When orthorhombic Ti3GaC (No. 63) is calculated with DFT-r2SCAN, the lattice parameter a is 3.133 Å, the b is 10.67 Å, the c lattice constant is 8.402 Å, the density is 5.328 g/cm3, the ⟨dNN⟩ is 2.231 Å and the minimum first-shell coordination distance d_min of Ti is 2.105 Å.
When a Mo-on-Zr substitution (MoZr) in monoclinic Al4Zr2C5 (No. 12) (1/6 substitution) is calculated with DFT-r2SCAN, the lattice parameter a is 5.752 Å, the b is 3.321 Å, the c lattice constant is 13.77 Å, the mean distance between the dopant and its 6 nearest neighbours is 2.312 Å and the volumetric strain based on volume per atom is -1.487 %.
We ran r2SCAN+D3(BJ) on trigonal Hf2TiS2Se4 (No. 156) and found that its lattice parameter a is 3.646 Å, its c lattice constant is 18.13 Å, its density is 6.246 g/cm3, its ⟨dNN⟩ is 2.586 Å, its minimum first-shell coordination distance d_min of S is 2.544 Å and its first-shell S bond distance (max.) is 2.544 Å.
When rhombohedral Ga3Sn2 (No. 166) is calculated with DFT-PBEsol, the lattice parameter a is 4.034 Å, the c lattice constant is 23.50 Å, the density is 6.715 g/cm3 and the ⟨dNN⟩ is 2.733 Å.
We ran DFT-r2SCAN on trigonal Nb4MoSi3C8 (No. 156) (+1.6% equibiaxial strain in (0001)) and found that its lattice parameter a is 3.274 Å, its c lattice constant is 22.17 Å, its density is 5.228 g/cm3, its ⟨dNN⟩ is 1.989 Å, its minimum first-shell coordination distance d_min of Si is 1.910 Å and its first-shell Si bond distance (max.) is 1.975 Å.
When CaGeSeO6 (P312) is calculated with DFT-r2SCAN, the lattice parameter a is 4.881 Å, the c lattice constant is 5.090 Å, the density is 4.549 g/cm3 and the ⟨dNN⟩ is 1.880 Å.
We ran DFT-r2SCAN on orthorhombic ReFeB2 (No. 38) and found that its lattice parameter a is 3.026 Å, its b is 3.010 Å, its c lattice constant is 8.001 Å, its density is 12.02 g/cm3 and its ⟨dNN⟩ is 2.023 Å.
We ran DFT-r2SCAN on In3Ga2Te5 (C2/m) and found that its lattice parameter a is 7.469 Å, its b is 4.314 Å, its c lattice constant is 17.80 Å, its density is 6.562 g/cm3, its ⟨dNN⟩ is 3.031 Å and its conventional unit-cell parameter β is 98.12 deg.
Experimentally, Hg3Se2Br2 (C2/m) has a = 17.529, b = 9.408, c = 9.775 Å (on the paper's own axes). When Hg3Se2Br2 (C2/m) is calculated with revPBE+D3, the lattice parameter a is 17.433 Å, the b is 9.150 Å, the c lattice constant is 9.987 Å and the unit cell parameter beta is 90.36 deg.
We ran DFT-r2SCAN on rhombohedral Be2Zn3S3Se2 (No. 160) and found that its lattice parameter a is 3.747 Å and its c lattice constant is 46.12 Å.
When trigonal Sr3Cu2Zn2As4 (No. 164) (+1.2% equibiaxial strain in (0001)) is calculated with DFT-r2SCAN, the lattice parameter a is 4.290 Å, the c lattice constant is 15.72 Å, the density is 5.438 g/cm3, the ⟨dNN⟩ is 2.708 Å, the minimum first-shell coordination distance d_min of Zn is 2.575 Å and the first-shell Zn bond distance (max.) is 2.579 Å.
We ran DFT-r2SCAN on monoclinic ordered Ge1.25Si1.75C (No. 6) (at 5 GPa) and found that its lattice parameter a is 7.016 Å, its b is 3.457 Å, its c lattice constant is 10.47 Å, its density is 4.215 g/cm3, its ⟨dNN⟩ is 2.053 Å and its minimum first-shell coordination distance d_min of Si is 1.881 Å.
When rhombohedral ordered LiMg0.5Zn0.5N (No. 160) is calculated with DFT-r2SCAN, the lattice parameter a is 3.476 Å, the c lattice constant is 16.98 Å, the density is 3.689 g/cm3 and the ⟨dNN⟩ is 2.095 Å.
As measured, LiBr (Fm-3m) has a = 5.49 Å (298 K). When rock-salt LiBr is calculated with LAK, the lattice parameter a is 5.518 Å.
When tetragonal RuIr8 (No. 139) is calculated with DFT-r2SCAN, the lattice parameter a is 8.156 Å, the c lattice constant is 3.844 Å, the density is 21.28 g/cm3 and the ⟨dNN⟩ is 2.698 Å.
We ran r2SCAN+D3(BJ) on trigonal TiPt3S8 (No. 164) and found that its lattice parameter a is 3.517 Å and its c lattice constant is 21.22 Å.
As measured, ScFe2 (P63/mmc) has a = 4.954, c = 8.104 Å (powder, energy-dispersive XRD at zero pressure). We ran AM05 on C14 ScFe2 (P63/mmc) and found that its lattice parameter a is 4.819 Å and its c lattice constant is 7.910 Å.
Experiment gives VP4 (C2/c) a = 5.259, b = 10.997, c = 5.879 Å (structure refinement, on the paper's own axes). We ran DFT-r2SCAN on VP4 (C2/c) (-0.8% biaxial strain in the (100) plane) and found that its lattice parameter a is 5.260 Å, its b is 10.87 Å, its c lattice constant is 5.800 Å, its density is 3.733 g/cm3, its ⟨dNN⟩ is 2.236 Å and its minimum first-shell coordination distance d_min of P is 2.211 Å.
We ran DFT-r2SCAN on a Br-on-Se substitution (BrSe) in monoclinic ordered GeSe0.25Te0.75 (No. 8) (1/4 substitution) and found that its lattice parameter a is 7.782 Å, its b is 4.141 Å, its c lattice constant is 13.92 Å, its mean distance between the dopant and its 6 nearest neighbours is 3.110 Å and its volumetric strain based on volume per atom is 0.956 %.
We ran DFT-HSE06 on rhombohedral ordered Cd0.5Hg0.5S (No. 160) (at 4.5 GPa) and found that its lattice parameter a is 4.088 Å, its c lattice constant is 39.97 Å, its density is 6.495 g/cm3, its ⟨dNN⟩ is 2.500 Å, its minimum first-shell coordination distance d_min of Cd is 2.495 Å and its first-shell Cd bond distance (max.) is 2.498 Å.
We ran DFT-r2SCAN on a Hf-on-Ni substitution (HfNi) (14-fold site) in rhombohedral Ti3Ni4 (No. 148) (1/16 substitution) and found that its lattice parameter a is 11.21 Å, its c lattice constant is 5.161 Å, its mean distance between the dopant and its 14 nearest neighbours is 2.793 Å and its volumetric strain based on volume per atom is 4.000 %.
Experimentally, Y3Fe5O12 (Ia-3d) has a = 12.376 Å (garnet, 0 K). We ran DFT-PBEsol on Y3Fe5O12 garnet and found that its lattice parameter a is 12.244 Å.
We ran DFT-PBEsol on an As-on-Ge substitution (AsGe) in hexagonal Mn2Ge (No. 194) (x_As = 8.33%) and found that its lattice parameter a is 4.105 Å, its c lattice constant is 4.974 Å, its mean distance between the dopant and its 11 nearest neighbours is 2.548 Å and its volumetric strain based on volume per atom is -0.270 %.
Experimentally, CsErZnTe3 (Cmcm) has a = 4.36, b = 16.706, c = 11.534 Å (153 K, diffraction, on the paper's own axes). We ran PBE0 on orthorhombic CsErZnTe3 (No. 63) and found that its lattice parameter a is 4.401 Å, its b is 17.194 Å and its c lattice constant is 11.626 Å.